## BaNdO(BO3) (Amm2)
r²SCAN results
static dielectric constant κ: 19.0

## Rb2KCrO4 (P-1)
r2SCAN+U results
crystallographic density Dx: 3.57 g/cm^3
ΔE vs. competing phases: 0 meV atom⁻¹

## ScAlN2 (P4/nmm)
TPSS results
atomic volume: 10.1 A^3/atom

## CaCAs2 (R-3m)
PBEsol results
remark: doubtful
static dielectric constant κ: 21.7

## ZrPtGe (P-62m)
r²SCAN results
K0: 179 GPa

## CuAuIn2Te4 (P-42m)
r2SCAN+rVV10 results
total magnetic moment per atom: 0.00 Bohr magnetons per atom

## Ti2Cd (I4/mmm)
PBE results
product of resistivity and electron mean free path in the ab plane: 15.62 10⁻¹⁶ Ω m²
(ρλ)_c: 27.31 10⁻¹⁶ Ω m²

## hexagonal La2O3 (P-3m1)
GW (G₀W₀@PBE) results
computed lowest direct band-gap energy E_dir: 5.504 eV
observed: La2O3 (C-form, Ia-3): optical gap 5.6 eV (film, onset of strong absorption, UV absorption edge)

## (CNBr)(CNCl) (Pmmn)
r2SCAN+D4 results
crystallographic density Dx: 2.21 g/cm^3
ΔE vs. competing phases: 492 meV atom⁻¹

## ScGeSi (Cmcm)
r²SCAN results
crystallographic density Dx: 4.56 g/cm^3
ΔE vs. competing phases: 51 meV atom⁻¹
crystal binding energy relative to isolated atoms: 4.74 eV atom⁻¹
total DOS at the Fermi energy: 0.34 per eV per atom

## ScGaPAs (P3m1)
PBEsol results
min. optical phonon freq. at Γ (imag. as negative): 49.12 cm-1

## LiMg3Mn2Te6 (P1)
r²SCAN results
crystallographic density Dx: 4.07 g/cm^3
ΔE vs. competing phases: 64 meV atom⁻¹
crystal binding energy relative to isolated atoms: 3.05 eV atom⁻¹
total DOS at the Fermi energy: 0.33 per eV per atom

## CeBiO3(IO3) (Pca2_1)
r2SCAN+D4 results
crystallographic density Dx: 7.45 g/cm^3
ΔE vs. competing phases: 15 meV atom⁻¹

## K3Na3As2 (P2_1/m)
r2SCAN+rVV10 results
crystallographic density Dx: 2.33 g/cm^3
ΔE vs. competing phases: 12 meV atom⁻¹
crystal binding energy relative to isolated atoms: 2.05 eV atom⁻¹

## Y2AsPo5 (Amm2)
r2SCAN+rVV10 results
α_sol (flat surface): 42 %
plasmonic quality factor −ε1/ε2 at 633 nm: 0.62
633 nm reflectivity: 59 %

## B-doped GeSi (40% Si, [B] = 10^17.2 cm⁻³) grown at 900 °C
VASP (PBEsol with hybrid band edges) results
log₁₀(p/cm⁻³): 17.18
supersaturation Δμ: -0.605 eV

## BaAuP (P2_13)
r2SCAN+rVV10, averaged at 300 K results
⟨mh*⟩: 0.90 m_e

## Hg2UO4 (Cmmm)
r2SCAN+rVV10 results
atomic volume: 19.2 A^3/atom

## Hf3VN4 (Pm-3m)
PBEsol results
remark: not the ground state
total magnetic moment per atom: 0.22 Bohr magnetons per atom

## K3Nb3O6(BO3)2 (P31m)
r2SCANh results
atomic volume: 13.2 A^3/atom
observed: volume 13.16 Å³/atom (diffraction)

## Cs2Co2O5 (P-3c1)
r²SCAN results
magnetic energy difference ΔE = E_other − EFM (lowest-energy other order): -527 meV per magnetic atom

## Ta2AlB6 (R-3m)
PBEsol results
atomic volume: 8.8 A^3/atom

## hexagonal HfB2
vdW-DF-cx results
N(E) within ~0.2 eV of EF: 0.099 states/eV per atom
orientationally averaged unscreened plasma frequency: 4.665 eV
unscreened plasma energy in the basal plane: 4.739 eV
c-axis Drude plasma frequency: 4.514 eV
orientation-averaged ρλ product: 22.12 10⁻¹⁶ Ω m²
product of resistivity and electron mean free path in the ab plane: 21.42 10⁻¹⁶ Ω m²